DFT (PBEsol) run on TiSiC2 (space group R3m), +1% biaxial strain in the (0001) plane finished: wavenumber of the lowest-lying optical phonon at the Brillouin zone centre (negative if imaginary) = 169.3 cm-1, isotropic average of the lattice thermal conductivity tensor at room temperature = 102.1 W/m·K, κ_lat ⊥ c at room temperature = 123.2 W/m·K, c-axis lattice thermal conductivity at room temperature = 59.80 W/m·K, Tr(κL)/3 at room temperature with zero isotopic mass variance = 112.9 W/m·K
DFT (PBEsol) run on Ti2CO (space group R-3m) finished: wavenumber of the lowest-lying optical phonon at the Brillouin zone centre (negative if imaginary) = 246.4 cm-1, ρph(300 K) in the ab plane = 10.52 μΩ·cm, phonon-limited electrical resistivity ρc at room temperature = 30.07 μΩ·cm, e-ph coupling constant = 0.407, electron MFP at room temperature = 6.580 nm
PET-OMAD-S (machine-learned potential) run on L12 TaCo3 (space group Pm-3m, No. 221) finished: wavenumber of the lowest-lying optical phonon at the Brillouin zone centre (negative if imaginary) = 181.2 cm-1
MACE-MPA-0 (machine-learned potential) run on hexagonal NbWCo6 (space group P-6m2, No. 187) finished: wavenumber of the lowest-lying optical phonon at the Brillouin zone centre (negative if imaginary) = 107.1 cm-1
PET-OMat-S (machine-learned potential) run on tetragonal WTa2Pt (space group P4/mmm, No. 123) finished: wavenumber of the lowest-lying optical phonon at the Brillouin zone centre (negative if imaginary) = 68.90 cm-1
DFT (PBEsol) run on cubic SrF2 (space group Fm-3m), -0.75% biaxial strain in the (110) plane finished: wavenumber of the lowest-lying optical phonon at the Brillouin zone centre (negative if imaginary) = 216.9 cm-1, isotropic average of the lattice thermal conductivity tensor at room temperature = 9.538 W/m·K, Tr(κL)/3 at room temperature with zero isotopic mass variance = 9.553 W/m·K [observed: unstrained SrF2 (Fm-3m): thermal conductivity 8 W/(m K) (single crystal)]
DFT (PBEsol) run on hexagonal LiBaAs (space group P-6m2, No. 187), P = 0.5 GPa finished: wavenumber of the lowest-lying optical phonon at the Brillouin zone centre (negative if imaginary) = 81.00 cm-1, isotropic average of the lattice thermal conductivity tensor at room temperature = 3.624 W/m·K, κ_lat ⊥ c at room temperature = 3.528 W/m·K, c-axis lattice thermal conductivity at room temperature = 3.816 W/m·K, Tr(κL)/3 at room temperature with zero isotopic mass variance = 3.649 W/m·K
WC run on trigonal K2PtC2 (space group P-3m1, No. 164) finished: wavenumber of the lowest-lying optical phonon at the Brillouin zone centre (negative if imaginary) = 53.68 cm-1
DFT (PBEsol) run on LaSF (space group P4/nmm), -1.5% biaxial strain in the (001) plane finished: wavenumber of the lowest-lying optical phonon at the Brillouin zone centre (negative if imaginary) = 90.94 cm-1, isotropic average of the lattice thermal conductivity tensor at room temperature = 5.717 W/m·K, κ_lat ⊥ c at room temperature = 6.056 W/m·K, c-axis lattice thermal conductivity at room temperature = 5.038 W/m·K, Tr(κL)/3 at room temperature with zero isotopic mass variance = 5.725 W/m·K
MACE-MPA-0+D3(BJ) (machine-learned potential) run on monoclinic YSc2N3 (space group C2/m, No. 12), under biaxial strain of +1% in the (001) plane finished: wavenumber of the lowest-lying optical phonon at the Brillouin zone centre (negative if imaginary) = 168.6 cm-1
DFT (PBEsol) run on rhombohedral NaInF4 (space group R-3m, No. 166) finished: wavenumber of the lowest-lying optical phonon at the Brillouin zone centre (negative if imaginary) = 112.8 cm-1, orientationally averaged electronic relative permittivity εr,∞ = 2.353, n_avg (long-wavelength limit, mean over directions) = 1.534, Δn (ne − no) = -0.020
PET-OMAD-S (machine-learned potential) run on tetragonal Ti2CuAl (space group P4/mmm, No. 123) finished: wavenumber of the lowest-lying optical phonon at the Brillouin zone centre (negative if imaginary) = 152.2 cm-1
PET-OMat-S (machine-learned potential) run on trigonal NiCuAl3 (space group P3m1, No. 156) finished: wavenumber of the lowest-lying optical phonon at the Brillouin zone centre (negative if imaginary) = 159.7 cm-1
DFT (PBEsol) run on stishovite (SiO2), ε_[110] = -2.4%, uniaxial finished: wavenumber of the lowest-lying optical phonon at the Brillouin zone centre (negative if imaginary) = 211.5 cm-1, isotropic average of the lattice thermal conductivity tensor at room temperature = 97.68 W/m·K, κ_lat ⊥ c at room temperature = 82.17 W/m·K, c-axis lattice thermal conductivity at room temperature = 128.7 W/m·K, Tr(κL)/3 at room temperature with zero isotopic mass variance = 100.1 W/m·K [observed: unstrained SiO2 (P42/mnm): thermal conductivity 80 W/(m K) (single crystal, 295 K, time-domain thermoreflectance)]
rigid-ion Morse (force field) run on LiNbO3-type MgTiO3 (space group R3c) finished: wavenumber of the lowest-lying optical phonon at the Brillouin zone centre (negative if imaginary) = 210.6 cm-1
DFT (PBEsol) run on Nb2IrCu (space group Pmm2) finished: wavenumber of the lowest-lying optical phonon at the Brillouin zone centre (negative if imaginary) = 74.99 cm-1
PET-MAD-S 1.6+D3(BJ) (machine-learned potential) run on hexagonal B2NP (space group P-6m2, No. 187), P = 3 GPa finished: wavenumber of the lowest-lying optical phonon at the Brillouin zone centre (negative if imaginary) = -181.8 cm-1
r²SCAN+D3(BJ) run on tetragonal BaSrTi2O6 (space group P4mm, No. 99), uniaxial [100] strain of +2.4%, laterally clamped finished: wavenumber of the lowest-lying optical phonon at the Brillouin zone centre (negative if imaginary) = -218.1 cm-1
DFT (PBEsol) run on layered hexagonal MgMoN2, P = 8 GPa finished: wavenumber of the lowest-lying optical phonon at the Brillouin zone centre (negative if imaginary) = 130.3 cm-1, isotropic average of the lattice thermal conductivity tensor at room temperature = 67.04 W/m·K, κ_lat ⊥ c at room temperature = 82.64 W/m·K, c-axis lattice thermal conductivity at room temperature = 35.85 W/m·K, Tr(κL)/3 at room temperature with zero isotopic mass variance = 85.82 W/m·K
PET-OMAD-S (machine-learned potential) run on cubic TaWMo2 (space group Fm-3m, No. 225) finished: wavenumber of the lowest-lying optical phonon at the Brillouin zone centre (negative if imaginary) = 161.0 cm-1
DFT (PBEsol) run on orthorhombic CsO (space group Immm, No. 71), under biaxial strain of -1.2% in the (001) plane finished: wavenumber of the lowest-lying optical phonon at the Brillouin zone centre (negative if imaginary) = 72.54 cm-1
DFT (PBEsol) run on cubic CdAu5 (space group F-43m, No. 216) finished: wavenumber of the lowest-lying optical phonon at the Brillouin zone centre (negative if imaginary) = -45.30 cm-1
PET-OMat-S (machine-learned potential) run on Zr2MoC (space group P63/mmc) finished: wavenumber of the lowest-lying optical phonon at the Brillouin zone centre (negative if imaginary) = -32.14 cm-1
DFT (PBEsol) run on VWCP (space group R3m) finished: wavenumber of the lowest-lying optical phonon at the Brillouin zone centre (negative if imaginary) = 201.4 cm-1, ρph(300 K) in the ab plane = 34.94 μΩ·cm, phonon-limited electrical resistivity ρc at room temperature = 53.50 μΩ·cm, e-ph coupling constant = 0.630, electron MFP at room temperature = 3.785 nm
DFT (PBEsol) run on trigonal BaCa2As2 (space group P-3m1, No. 164) finished: wavenumber of the lowest-lying optical phonon at the Brillouin zone centre (negative if imaginary) = 75.63 cm-1, isotropic average of the lattice thermal conductivity tensor at room temperature = 2.682 W/m·K, κ_lat ⊥ c at room temperature = 2.779 W/m·K, c-axis lattice thermal conductivity at room temperature = 2.487 W/m·K, Tr(κL)/3 at room temperature with zero isotopic mass variance = 2.693 W/m·K
DFT (PBEsol) run on rhombohedral MgPbSe2 (space group R-3m, No. 166) finished: wavenumber of the lowest-lying optical phonon at the Brillouin zone centre (negative if imaginary) = 66.71 cm-1, isotropic average of the lattice thermal conductivity tensor at room temperature = 1.644 W/m·K, κ_lat ⊥ c at room temperature = 1.520 W/m·K, c-axis lattice thermal conductivity at room temperature = 1.891 W/m·K, Tr(κL)/3 at room temperature with zero isotopic mass variance = 1.655 W/m·K
DFT (PBEsol) run on cubic BaF2, P = 6 GPa finished: wavenumber of the lowest-lying optical phonon at the Brillouin zone centre (negative if imaginary) = 223.8 cm-1, isotropic average of the lattice thermal conductivity tensor at room temperature = 17.76 W/m·K, Tr(κL)/3 at room temperature with zero isotopic mass variance = 17.87 W/m·K [observed: BaF2 (Fm-3m) at ambient pressure: thermal conductivity 11.7 W/(m K)]
DFT (PBEsol) run on magnesite (MgCO3) (space group R-3c, No. 167), under biaxial strain of -0.8% in the (10-10) plane finished: wavenumber of the lowest-lying optical phonon at the Brillouin zone centre (negative if imaginary) = 217.7 cm-1, isotropic average of the lattice thermal conductivity tensor at room temperature = 16.83 W/m·K, κ_lat ⊥ c at room temperature = 16.79 W/m·K, c-axis lattice thermal conductivity at room temperature = 16.91 W/m·K, Tr(κL)/3 at room temperature with zero isotopic mass variance = 17.18 W/m·K [observed: MgCO3 (R-3c): thermal conductivity 7.95 W/(m K) (polycrystal, 99% dense, 308 K, measured on a machined disk); unstrained MgCO3 (magnesite, R-3c): thermal conductivity 5.83 W/(m K), thermal conductivity 5.83 W/(m K) (polycrystal, 298 K)]
DFT (PBEsol) run on tetragonal TiMo3 (space group P4/mmm, No. 123) finished: wavenumber of the lowest-lying optical phonon at the Brillouin zone centre (negative if imaginary) = 187.3 cm-1, ρph(300 K) in the ab plane = 6.966 μΩ·cm, phonon-limited electrical resistivity ρc at room temperature = 6.753 μΩ·cm, e-ph coupling constant = 0.376, electron MFP at room temperature = 10.05 nm
DFT-LDA run on hexagonal PtSn finished: wavenumber of the lowest-lying optical phonon at the Brillouin zone centre (negative if imaginary) = 78.87 cm-1
r2SCAN meta-GGA run on tetragonal CoNiSn2 (space group P4/mmm, No. 123) finished: wavenumber of the lowest-lying optical phonon at the Brillouin zone centre (negative if imaginary) = 70.57 cm-1
SevenNet-0 (machine-learned potential) run on ceria (CeO2), biaxially strained by +2% in the (001) plane, cell otherwise fixed finished: wavenumber of the lowest-lying optical phonon at the Brillouin zone centre (negative if imaginary) = 190.5 cm-1